{"compound": "gold(I) bromide", "space_group": "P42/ncm", "experiment": "AuBr (phase not stated): density 7.9 g/cm³", "method": "r2SCAN+rVV10", "shear modulus of elasticity [GPa]": 8.4, "Young modulus [GPa]": 22.2, "Poisson ratio (ν)": 0.32, "crystallographic density D_x [g/cc]": 8.45, "inverse volume compressibility [GPa]": 20.3, "universal elastic anisotropy index": 0.82}
{"compound": "Rh3DySi2", "space_group": "P6/mmm", "method": "r2SCAN", "shear modulus of elasticity [GPa]": 111, "Young modulus [GPa]": 279, "Poisson ratio (ν)": 0.26, "crystallographic density D_x [g/cc]": 9.23, "inverse volume compressibility [GPa]": 191, "universal elastic anisotropy index": 0.08}
{"compound": "Pt2W", "space_group": "Cmcm", "method": "r2SCAN", "shear modulus of elasticity [GPa]": 102, "Young modulus [GPa]": 276, "Poisson ratio (ν)": 0.35, "crystallographic density D_x [g/cc]": 20.9, "inverse volume compressibility [GPa]": 314, "universal elastic anisotropy index": 3.8}
{"compound": "Zr5HfP6", "space_group": "C2/m", "method": "r2SCAN", "shear modulus of elasticity [GPa]": 84.3, "Young modulus [GPa]": 211, "Poisson ratio (ν)": 0.25, "crystallographic density D_x [g/cc]": 6.17, "inverse volume compressibility [GPa]": 143, "universal elastic anisotropy index": 1.3}
{"compound": "zincblende beryllium sulfide", "space_group": "F-43m", "method": "r2SCAN", "shear modulus of elasticity [GPa]": 70, "Young modulus [GPa]": 169}
{"compound": "Ac5Sb4F3", "space_group": "P-1", "method": "r2SCAN+rVV10", "shear modulus of elasticity [GPa]": 32, "Young modulus [GPa]": 80}
{"compound": "CuNiO2", "space_group": "I41/amd", "method": "r2SCAN+U", "shear modulus of elasticity [GPa]": 80, "Young modulus [GPa]": 209}
{"compound": "calcium titanate", "space_group": "R-3", "experiment": "CaTiO3 (GdFeO3-type perovskite, Pnma): bulk modulus 171 GPa (isothermal, from high-pressure compression); CaTiO3 (Pnma): density 4.1 g/cm³ (293 K); CaTiO3 (perovskite, Pnma): shear modulus 104 GPa (isotropic aggregate), Poisson's ratio 0.25", "method": "r2SCAN", "shear modulus of elasticity [GPa]": 65.9, "Young modulus [GPa]": 173, "Poisson ratio (ν)": 0.31, "crystallographic density D_x [g/cc]": 3.73, "inverse volume compressibility [GPa]": 148, "universal elastic anisotropy index": 0.85}
{"compound": "CoPN2", "space_group": "Fdd2", "method": "r2SCAN", "shear modulus of elasticity [GPa]": 100, "Young modulus [GPa]": 261}
{"compound": "Ga3Co7", "space_group": "C2/m", "method": "r2SCAN", "shear modulus of elasticity [GPa]": 89.0, "Young modulus [GPa]": 230, "Poisson ratio (ν)": 0.29, "crystallographic density D_x [g/cc]": 8.93, "inverse volume compressibility [GPa]": 184, "universal elastic anisotropy index": 1.3}
{"compound": "EuKP3O9", "space_group": "P-6c2", "method": "r2SCAN", "shear modulus of elasticity [GPa]": 11.9, "Young modulus [GPa]": 32.6, "Poisson ratio (ν)": 0.37, "crystallographic density D_x [g/cc]": 3.19, "inverse volume compressibility [GPa]": 40.4, "universal elastic anisotropy index": 0.56}
{"compound": "Ni6Mg2B", "space_group": "Fm-3m", "method": "r2SCAN+rVV10", "shear modulus of elasticity [GPa]": 67, "Young modulus [GPa]": 177}
{"compound": "Al5InSrBa4", "space_group": "P-6m2", "method": "r2SCAN", "shear modulus of elasticity [GPa]": 16.7, "Young modulus [GPa]": 42.0, "Poisson ratio (ν)": 0.26, "crystallographic density D_x [g/cc]": 4.15, "inverse volume compressibility [GPa]": 28.3, "universal elastic anisotropy index": 0.30}
{"compound": "LaPd4In2", "space_group": "I4/mmm", "method": "r2SCAN", "shear modulus of elasticity [GPa]": 33, "Young modulus [GPa]": 89}
{"compound": "VSb3(PO4)6", "space_group": "R3", "method": "r2SCAN+U", "shear modulus of elasticity [GPa]": 49.0, "Young modulus [GPa]": 120, "Poisson ratio (ν)": 0.22, "crystallographic density D_x [g/cc]": 3.68, "inverse volume compressibility [GPa]": 71.1, "universal elastic anisotropy index": 0.47}
{"compound": "MgFeVP4O14", "space_group": "P1", "method": "r2SCAN+U", "shear modulus of elasticity [GPa]": 44.6, "Young modulus [GPa]": 111, "Poisson ratio (ν)": 0.24, "crystallographic density D_x [g/cc]": 3.06, "inverse volume compressibility [GPa]": 65.7, "universal elastic anisotropy index": 0.71}
{"compound": "molybdenum pentoxide", "space_group": "Pc", "method": "r2SCAN+U", "shear modulus of elasticity [GPa]": 32, "Young modulus [GPa]": 81}
{"compound": "La6UO12", "space_group": "R-3", "method": "r2SCAN", "shear modulus of elasticity [GPa]": 53, "Young modulus [GPa]": 140}
{"compound": "Rh5V3", "space_group": "Amm2", "method": "r2SCAN", "shear modulus of elasticity [GPa]": 117, "Young modulus [GPa]": 303, "Poisson ratio (ν)": 0.30, "crystallographic density D_x [g/cc]": 10.3, "inverse volume compressibility [GPa]": 253, "universal elastic anisotropy index": 0.22}
{"compound": "Au3Y2Ge", "space_group": "Pmm2", "method": "r2SCAN", "shear modulus of elasticity [GPa]": 37.7, "Young modulus [GPa]": 101, "Poisson ratio (ν)": 0.34, "crystallographic density D_x [g/cc]": 11, "inverse volume compressibility [GPa]": 94.4, "universal elastic anisotropy index": 0.54}
{"compound": "cupric oxide", "space_group": "Pbcm", "experiment": "CuO (C2/c): shear modulus 47 GPa (polycrystal, measured elastic data extrapolated to full density), Young's modulus 125 GPa (polycrystal, measured elastic data extrapolated to full density)", "method": "r2SCAN+U+rVV10", "shear modulus of elasticity [GPa]": 55, "Young modulus [GPa]": 143}
{"compound": "TaCo2Te2", "space_group": "Pnma", "method": "r2SCAN+rVV10", "shear modulus of elasticity [GPa]": 27.4, "Young modulus [GPa]": 69.5, "Poisson ratio (ν)": 0.27, "crystallographic density D_x [g/cc]": 9.31, "inverse volume compressibility [GPa]": 41.0, "universal elastic anisotropy index": 6.5}
{"compound": "AlW3Ti2", "space_group": "R-3m", "method": "r2SCAN", "shear modulus of elasticity [GPa]": 76, "Young modulus [GPa]": 202}
{"compound": "Ga3Cu12Ge", "space_group": "P4/mmm", "method": "r2SCAN", "shear modulus of elasticity [GPa]": 48.9, "Young modulus [GPa]": 132, "Poisson ratio (ν)": 0.35, "crystallographic density D_x [g/cc]": 8.89, "inverse volume compressibility [GPa]": 147, "universal elastic anisotropy index": 1.8}
{"compound": "In2CuIr2FeTi2", "space_group": "P-4m2", "method": "r2SCAN", "shear modulus of elasticity [GPa]": 51.4, "Young modulus [GPa]": 140, "Poisson ratio (ν)": 0.37, "crystallographic density D_x [g/cc]": 11.2, "inverse volume compressibility [GPa]": 175, "universal elastic anisotropy index": 1.7}
{"compound": "ordered BSe0.5S0.5", "space_group": "P-3m1", "method": "r2SCAN+D4", "shear modulus of elasticity [GPa]": 36, "Young modulus [GPa]": 88}
{"compound": "LaRuPO", "space_group": "P4/nmm", "method": "r2SCAN", "shear modulus of elasticity [GPa]": 53.7, "Young modulus [GPa]": 139, "Poisson ratio (ν)": 0.30, "crystallographic density D_x [g/cc]": 6.84, "inverse volume compressibility [GPa]": 109, "universal elastic anisotropy index": 1.2}
{"compound": "terbium tetraboride", "space_group": "P4/mbm", "experiment": "density 6.5 g/cm³ (tetragonal), bulk modulus 176.1 GPa (powder, 295 K, diamond-cell XRD to 10 GPa)", "method": "r2SCAN", "shear modulus of elasticity [GPa]": 154, "Young modulus [GPa]": 362, "Poisson ratio (ν)": 0.18, "crystallographic density D_x [g/cc]": 6.60, "inverse volume compressibility [GPa]": 186, "universal elastic anisotropy index": 0.34}
{"compound": "manganese ferrite", "space_group": "Imma", "method": "r2SCAN+U", "shear modulus of elasticity [GPa]": 71, "Young modulus [GPa]": 190}
{"compound": "L12 AlPt3", "method": "r2SCAN", "shear modulus of elasticity [GPa]": 101, "Young modulus [GPa]": 266}
{"compound": "Mg2HgTe3", "space_group": "Cc", "method": "r2SCAN", "shear modulus of elasticity [GPa]": 14, "Young modulus [GPa]": 36}
{"compound": "Ti2MoC3", "space_group": "Pnma", "method": "r2SCAN", "shear modulus of elasticity [GPa]": 211, "Young modulus [GPa]": 507, "Poisson ratio (ν)": 0.20, "crystallographic density D_x [g/cc]": 6.21, "inverse volume compressibility [GPa]": 285, "universal elastic anisotropy index": 0.05}